Computed values

At the r2SCAN+DMFT at 600 K with a fixed double counting level, cubic Nb-V-In compound NbV2In in Fm-3m, No. 225 (double counting: fixed, bands: r2scan, kelvin: 600) shows a magnetic-ion contribution to the states at the poorer edge of the DMFT gap (0 if there is no gap or a wide band sets it) of 0.00 % and an electronic heat capacity coefficient by DMFT of 7.6 mJ/(mol K²).

At the r2SCAN+U level, cubic copper manganese oxide (Cu6MnO8) in Fm-3m, No. 225 shows a distance to the convex hull of 79 meV atom⁻¹, an electronic DOS g(E_F) of 0.23 per eV per atom, an unenhanced Sommerfeld coefficient γ of 8.2 mJ/(mol K²) and a D_calc of 5.06 g/cm^3.

According to DFT-r2SCAN, monoclinic Y-Pt-Al compound Y3Pt4Al2 in C2/m, No. 12 has a distance to the convex hull of 62 meV atom⁻¹, a cohesive energy of the solid of 5.92 eV per atom, an electronic DOS g(E_F) of 0.51 per eV per atom, an unenhanced Sommerfeld coefficient γ of 10.80 mJ/(mol K²), a D_calc of 9.98 g/cm^3 and a formation energy E_f calculated with spin–orbit coupling (SOC) of -1.209 eV per atom.

According to DFT-PBEsol, cubic Ga-Y-Ag compound GaY2Ag in Fm-3m, No. 225 has a min. optical phonon freq. at Γ (imag. as negative) of 77.18 cm⁻¹, a linear CTE α_avg (300 K) of 11.45 ×10⁻⁶ K⁻¹, a Grüneisen coefficient at a temperature of 300 K of 1.405, a constant-pressure heat capacity at 300 K of 100.76 J/(mol K) and an entropy S at T = 298.15 K of 178.80 J/(mol K).

According to DFT-r2SCAN, tetragonal Ti-Pd-In compound Ti2Pd9In in P4/mmm, No. 123 has a distance to the convex hull of 0.0 meV atom⁻¹, a cohesive energy of the solid of 4.68 eV per atom, an electronic DOS g(E_F) of 0.30 per eV per atom, an unenhanced Sommerfeld coefficient γ of 8.5 mJ/(mol K²) and a D_calc of 10.66 g/cm^3.

At the PBEsol, harmonic, at constant volume level, cubic Ba2LaAsO6 in Fm-3m, No. 225 shows a constant-volume heat capacity at 298 K (PBEsol, harmonic approximation) of 205 J/(mol K).

At the DFT-r2SCAN level, orthorhombic lanthanum copper germanide (La2Cu2Ge3) in Cmcm, No. 63 shows a distance to the convex hull of 59 meV atom⁻¹, a cohesive energy of the solid of 4.58 eV per atom, an electronic DOS g(E_F) of 0.20 per eV per atom, an unenhanced Sommerfeld coefficient γ of 3.22 mJ/(mol K²) and a D_calc of 7.22 g/cm^3.

According to DFT-r2SCAN, Mg2RhSi in P63/mmc has a distance to the convex hull of 0.0 meV atom⁻¹, a cohesive energy of the solid of 3.97 eV per atom, an electronic DOS g(E_F) of 0.19 per eV per atom, an unenhanced Sommerfeld coefficient γ of 1.76 mJ/(mol K²) and a D_calc of 4.47 g/cm^3.

According to PBEsol+DMFT, the (100) facet of orthorhombic tungsten titanium oxide (WTiO4) in P21212, No. 18 (slab thickness = 7.0 Å) has a linear specific heat coefficient γ of 18.660 mJ/(mol K²).

At the PBEsol+DMFT level, monoclinic Ti-Ni-Pt compound TiNi2Pt2 in P2/m, No. 10 (1/1 SL) shows a linear specific heat coefficient γ of 27.215 mJ/(mol K²).

At the a learned potential, quasi-harmonic to first order, at constant pressure, without any electrons' part, on a structure that the potential relaxed and DFT didn't level, cubic lithium beryllium titanium fluoride (LiBeTiF7) in P213, No. 198 shows a C_p at 300 K (MLIP) of 188 J/(mol K).

According to DFT-r2SCAN, hexagonal francium iridium oxide (FrIrO3) in P63/mmc, No. 194 has a distance to the convex hull of 0.0 meV atom⁻¹, an electronic DOS g(E_F) of 0.47 per eV per atom, an unenhanced Sommerfeld coefficient γ of 5.50 mJ/(mol K²), a D_calc of 8.12 g/cm^3 and a formation energy E_f calculated with spin–orbit coupling (SOC) of -1.163 eV per atom.

According to DFT-r2SCAN, a-N42Si17W41 (remark: a learned potential made the glass) has a vibrational entropy S_vib at 300 K of 2.59 k_B per atom and a phonon zero-point energy of 67.7 meV atom⁻¹.

According to PBEsol+DMFT at 600 K with a fixed double counting, NaFe4Sb12 in Im-3 (double counting: fixed, bands: pbesol, kelvin: 600) has a magnetic-ion contribution to the states at the poorer edge of the DMFT gap (0 if there is no gap or a wide band sets it) of 0.00 % and an electronic heat capacity coefficient by DMFT of 148 mJ/(mol K²). In experiments on NaFe4Sb12 (Im-3), the Sommerfeld coefficient is 145 mJ/(mol K²) (below 14 K, from the heat capacity, on a polycrystal).

According to DFT-r2SCAN, orthorhombic Ti-Nb compound Ti3Nb13 in Amm2, No. 38 has a distance to the convex hull of 23 meV atom⁻¹, a cohesive energy of the solid of 6.08 eV per atom, an electronic DOS g(E_F) of 1.50 per eV per atom, an unenhanced Sommerfeld coefficient γ of 56.8 mJ/(mol K²) and a D_calc of 7.85 g/cm^3.

According to DFT-r2SCAN, tetragonal V-Pd-Ag compound VPd14Ag in P4/mmm, No. 123 has a distance to the convex hull of 20 meV atom⁻¹, a cohesive energy of the solid of 4.15 eV per atom, an electronic DOS g(E_F) of 1.16 per eV per atom, an unenhanced Sommerfeld coefficient γ of 43.7 mJ/(mol K²) and a D_calc of 11.45 g/cm^3.

At the r2SCAN+U level, double perovskite Sr2ErMoO6 shows a C_V at 50 K of 43 J/(mol K), a C_V at 100 K of 103 J/(mol K), a C_V at 200 K of 172 J/(mol K), a C_V at 298 K of 205 J/(mol K), a C_V at 600 K of 236 J/(mol K) and a C_V at 1000 K of 244 J/(mol K).

At the DFT-r2SCAN level, tetragonal Cr-Mn-Zn compound CrMn2Zn in P4/mmm, No. 123 shows a distance to the convex hull of 9 meV atom⁻¹, a cohesive energy of the solid of 2.92 eV per atom, an electronic DOS g(E_F) of 0.51 per eV per atom, an unenhanced Sommerfeld coefficient γ of 4.80 mJ/(mol K²) and a D_calc of 6.66 g/cm^3.

At the PBEsol+DMFT level, monoclinic nickel tungsten selenide (NiWSe4) in P2/c, No. 13 shows a linear specific heat coefficient γ of 12.318 mJ/(mol K²).

At the DFT-r2SCAN level, Ni7Sn2SiP2 in I4/mmm shows a distance to the convex hull of 93 meV atom⁻¹, a cohesive energy of the solid of 4.56 eV per atom, an electronic DOS g(E_F) of 0.30 per eV per atom, an unenhanced Sommerfeld coefficient γ of 8.4 mJ/(mol K²), a D_calc of 7.19 g/cm^3 and a formation energy E_f calculated with spin–orbit coupling (SOC) of -0.344 eV per atom.

According to PBEsol+DMFT, AlB2-type VB2 in P6/mmm has a linear specific heat coefficient γ of 3.486 mJ/(mol K²). In the lab, VB2 (P6/mmm) shows a Sommerfeld coefficient of 4.74 mJ/(mol K²).

According to r2SCAN, harmonic, at constant volume, M-fergusonite TbNbO4 has a constant-volume heat capacity at 298 K (r2SCAN, harmonic approximation) of 113.4 J/(mol K).

According to PBEsol+DMFT, hexagonal Ti-Zn-Al compound Ti2ZnAl3 in P63/mmc, No. 194 has a linear specific heat coefficient γ of 11.490 mJ/(mol K²).

According to DFT-r2SCAN, tetragonal Zn-Ga-Al compound Zn4Ga4Al in I4/mmm, No. 139 has a distance to the convex hull of 95 meV atom⁻¹, a cohesive energy of the solid of 2.22 eV per atom, an electronic DOS g(E_F) of 0.33 per eV per atom, an unenhanced Sommerfeld coefficient γ of 6.93 mJ/(mol K²) and a D_calc of 6.60 g/cm^3.